| compound | conventional cell volume [Å³], experimental |
|---|---|
| Mo3Si (Pm-3n, 8 atoms per cell, polycrystal) | 117.1 |
| H17PtC6N3Cl2O5 (P-1, 68 atoms per cell, 100 K, diffraction) | 673.4 |
| Na4CaP6O18 (C2/c, Z = 4, 293 K, diffraction) | 1486 |
| DyRh4B4 (CeCo4B4 type, P42/nmc, Z = 2) | 207.9 |
| Ca(OH)2 (CdI2 type, P-3m1, 5 atoms per cell) | 55 |
| Er(OH)3 (P63/m, Z = 2, single crystal, X-ray diffraction) | 117.6 |
| SiH9C3N2Cl3 (P21/c, 72 atoms per cell, diffraction) | 882.3 |
| PbTe (cubic, Fm-3m, 8 atoms per cell, 298 K) | 269.6 |
| Na2Se (antifluorite (C1), Fm-3m, 12 atoms per cell) | 314.4 |
| CaPd2 (Fd-3m, Z = 8, powder X-ray diffraction) | 448 |
| GaP (zincblende, F-43m, 8 atoms per cell, 298 K) | 161.8 |
| HgI (I4/mmm, 8 atoms per cell, diffraction) | 281.8 |